DFT results

crystal  symmetry  case  theory  result  measured
K3Na2InO4  P21/c  -  r2SCAN  magnetic moment 0.0 μB per atom  -
anti-CdCl2-type Cs$_2$O  R-3m  -  r2SCAN  lattice constant a 4.204 Å; lattice constant c 20.21 Å; density 4.539 g/cm³; mean distance to the nearest neighbour 2.860 Å; shortest distance from Cs to its first shell of neighbours 2.860 Å; longest distance from Cs to its first shell of neighbours 2.860 Å  a = 4.256, c = 18.99 Å (X-ray powder diffraction), density = 4.65 g/cm³
dolomite CaMgC$_2$O$_6$  R-3  -  GW (G0W0@PBE)  calculated smallest direct gap 8.981 eV  -
NaCuO2  Cmcm  -  r2SCAN  volume 11 Å³ per atom  NaCuO2 (C2/m): volume = 11.45 Å³/atom (diffraction)
tetragonal Na$_{23}$Ba$_6$B$_{30}$ (sodium barium boride)  P4/mmm  wavelength: 800, thickness: 10  r2SCAN  least plasma energy over polarisations 0.18 eV; ratio of the second-greatest to the greatest of the three principal plasma energies 1; width of the clear window above the lowest plasmon 0.00 eV; reflectance at 800 nm 89 %; plasmonic quality −ε1/ε2 at 800 nm 5.97; lightness L* 67  -
antiperovskite La$_3$InN  Pm-3m  -  r2SCAN  density of states within about 0.2 eV of the Fermi level 0.426 states/eV per atom  -
GaS  R-3m  -2% uniaxial strain along [1-100]  LDA  energy relative to the unstrained cell 2.778 meV/atom; uniaxial stress, positive in tension -2.145 GPa  -
orthorhombic In$_3$AsSe$_2$Br$_2$  Imm2  -  r2SCAN+rVV10  hole mass in the heaviest direction 1.94 mₑ; holes' distance to the next band at their edge 0.09 eV; electrons' least distance to the next band, among the states near their edge 1.35 eV; holes' least distance to the next band, among the states near their edge 0.01 eV; mean electron mass within the layers 0.21 mₑ  -